r²SCAN+rVV10 predicts that AuCsRbSb in P21/m has a volume of 38.7 Å3/atom.

r²SCAN+U, scaled to measurement gives CaF4O4SZr in I-4 (remark: relaxed in a mixed state, so perhaps too high) a photoluminescence (PL) emission energy of divalent manganese from r2SCAN with a Hubbard U correction of 2.71 eV.

HSE06 + spin-orbit coupling gives Hg4SSeTe2 in I-42m a ratio of electrical conductivity to relaxation time at 300 K without doping of 0.51 ×10¹⁸ per Ω m s, a ratio of electrical conductivity to relaxation time at 600 K without doping of 1.5 ×10¹⁸ per Ω m s and a ratio of electrical conductivity to relaxation time at 900 K without doping of 2.8 ×10¹⁸ per Ω m s.

r²SCAN+D4 predicts that gallium telluride in Cmc21 has an energy cost of exfoliation per unit area (ΔE_exf) of 13.2 meV/Å² and an exfoliation energy without dispersion correction of 3.1 meV/Å².

r2SCAN predicts that the Mössbauer signal from 237Np nuclei in K2NpO6Pt in I4/mmm has a chemical isomer shift of neptunium with respect to NpAl2 of -69 mm/s.

HSE06 gives Ag3Co4O12Y in Im-3 a calculated minimum direct band gap of 2.63 eV and a calculated E_g (with SOC) of 2.59 eV.

PBEsol + spin-orbit coupling gives cuprostibite (dicopper antimonide) a ρ(300 K) of 9.5 μΩ cm.

r2SCAN predicts that the (011) surface of La4PtAu3 in Pmm2 (ending in Au over Au and La and, on the other side, ending in La over La and Pt) has an average surface formation energy of 1.12 J m⁻² and an average of the principal surface stresses (mean of both faces, tension positive) of 0.4 N/m.

r2SCAN predicts that CaMn6P4 in P-6m2 has a heat of formation of -0.67 eV atom⁻¹.

r2SCAN predicts that Al2CaY2 in P4/mbm has a heat of formation of -0.33 eV atom⁻¹.

r2SCAN gives Bi2CoHf2Ir in Pm an average Bader volume per Hf atom of 15.3 Å³, an average Bader volume per Co atom of 16.9 Å³, an average Bader volume per Ir atom of 25.1 Å³ and an average Bader volume per Bi atom of 26.1 Å³.

r²SCAN+rVV10 gives HfS6Zr in Pm (absolute temperature 600 K) a frequency at 50% cumulative lattice thermal conductivity for 100 nm grains of 68 cm⁻¹ and a frequency at 90% cumulative lattice thermal conductivity for 100 nm grains of 165 cm⁻¹.

r2SCAN predicts that CoIn4La in Pmma has a density of states at the Fermi level of 0.29 per eV per atom.

r²SCAN+rVV10 with HSE06 band edges predicts that As_i in h-boron nitride (at the allowed chemical potentials that minimize its formation energy) has a defect formation energy ΔH_D,q (q = +2, E_F = E_V) of 3.00 eV, a defect formation energy ΔH_D,q (q = +1, E_F = E_V) of 3.51 eV, a defect formation energy ΔH_D,q (q = 0, E_F = E_V) of 5.78 eV, a defect formation energy ΔH_D,q (q = -1, E_F = E_V) of 8.98 eV and a defect formation energy ΔH_D,q (q = -3, E_F = E_V) of 18.38 eV.

r²SCAN+U gives Al2MgO6V in P1 a B/G of 1.83, a longitudinal wave velocity of 9.58 km/s, a v_t of 5.38 km/s, a mean sound speed of 5.99 km/s, a Debye temperature of 852 K and a κ_L,min of 2.6 W m⁻¹ K⁻¹.

r²SCAN, against HSE06's band edges gives Ca_i in rhombohedral lanthanum aluminate a depth of the defect's deepest level from the nearer band edge of 1.19 eV.

r²SCAN+rVV10 predicts that face-centered cubic Pd(110) on orthorhombic Ba2ZnAs2(110), coincidence cell 2 (remark: this method failed a lab check: work of separation) has an interface separation energy of 2.19 J m⁻².

r2SCAN gives B2Hf2Ru5Zn in P4/mbm a Hf 5d partial density of states at the Fermi level per eV per Hf atom of 0.41, a Ru 4d partial density of states at the Fermi level per eV per Ru atom of 1.03, a Zn 3d partial density of states at the Fermi level per eV per Zn atom of 0.067 and a B 2p partial density of states at the Fermi level per eV per B atom of 0.11.

r2SCAN gives AlCu2Mo in Cmmm a unit-cell parameter a of 3.920 Å, a b of 3.915 Å, a lattice parameter c of 6.815 Å, a crystal density of 7.940 g/cm^3, an average nearest-neighbour interatomic distance of 2.548 Å and an avg. distance from Mo to its 12 NNs of 2.722 Å.

PBEsol gives Ca2S4Th in Cmmm (ε_[001] = -1.5%, uniaxial) an energy difference ΔE with respect to the unstrained lattice of 1.686 meV atom⁻¹ and an axial stress under uniaxial loading (tensile positive) of -1.353 GPa.

r²SCAN+rVV10 gives BeCrCs2S4 in Fddd (absolute temperature 300 K) a median group velocity of heat-carrying phonons along the direction of lowest thermal conductivity of 1.1 km/s and a median τ of heat-carrying phonons along the direction of lowest κ of 9.4 ps.

r²SCAN+rVV10 gives GeIrPtSi in Pm (-0.75% equibiaxial strain in (010)) a mean density of states in a window of roughly ±0.2 eV centred on E_F of 0.135 states/eV per atom.

r2SCAN gives Pt2Sc2Si3 in Cmcm an average partial charge on scandium by Bader partitioning of 1.59 e, an average partial charge on platinum by Bader partitioning of -1.47 e and an average partial charge on silicon by Bader partitioning of -0.08 e.

r2SCAN predicts that rosiaite-type lead metaantimonate (ε_[1-100] = +1.5%, uniaxial) has a hole eff. mass (directional harmonic avg.) of 0.676 m_0, an energy difference ΔE with respect to the unstrained lattice of 1.606 meV atom⁻¹ and an axial stress under uniaxial loading (tensile positive) of 2.451 GPa.

r²SCAN shifted to the HSE06 gap gives Ag3B6IO10 in Pnma a direct-transition absorption onset at α = 1 × 10⁴ cm⁻¹ of 4.68 eV, a calculated energy difference ΔE (absorption onset minus band gap) of 0.62 eV, a direct-transition absorption onset at α = 10 × 10⁴ cm⁻¹ of 5.50 eV, a direct-transition absorption coefficient α(589 nm) of 0.00 per μm and an ideal solar cell efficiency for a 0.5 μm thick absorber with direct absorption only of 0.0 %.

r²SCAN+rVV10 predicts that GeMnTe3 in R-3 (FM) has a mean density of states in a window of roughly ±0.4 eV centred on E_F of 0.399 states/eV per atom, a spin polarisation of the electronic states near the Fermi level of 56.94 % and a maximum site-projected spin moment of 3.915 Bohr magnetons.

In the lab, SnSe2 (P-3m1) shows a smallest direct gap of 1.62 eV (CdI2 type (C6), direct transition, optical absorption), an optical gap of 1.21 eV (300 K, piezoreflectance) and a density of 6.01 g/cm³ (trigonal). HSE06+D3 predicts that 1T-tin diselenide has a calculated minimum direct band gap of 1.84 eV, a calculated E_g (with SOC) of 1.08 eV, a crystal density of 6.21 g/cm^3 and a decomposition energy ΔE_d (compound minus competing phases) of -63 meV atom⁻¹.

r2SCAN gives Ti5NiIr4 in P4/mmm an interband contribution to ε_2 at 3 eV of 24 and an interband contribution to ε_2 at 5 eV of 14.

r²SCAN with HSE06 band edges gives Zr on Sc's site in ScTaO4 in Pnc2 (remark: further charges may be stable) an emission bandwidth at 300 K for hole capture by a center of charge 0 of 0.62 eV.

r²SCAN + spin-orbit coupling gives As3LaMg3 in Pnma a r2SCAN gap with SOC of 0.74 eV.

r2SCAN predicts that In2Pd9Pt in P4/mmm has a plasma frequency ω_p of 3.80 eV, a Fermi-surface rms average of v_F of 3.00 ×10⁵ m/s, a ρ_0λ product of 12.4 ×10⁻¹⁶ Ω m², a smallest intraband plasma frequency of 3.10 eV, a largest principal plasma frequency of 4.10 eV and a figure of merit ρλ along the optimal transport axis of 10.9 ×10⁻¹⁶ Ω m².

MS2 predicts that AlCuSe4Sn in Imma (remark: doubtful) has a hole eff. mass (directional harmonic avg.) of 0.595 m_0.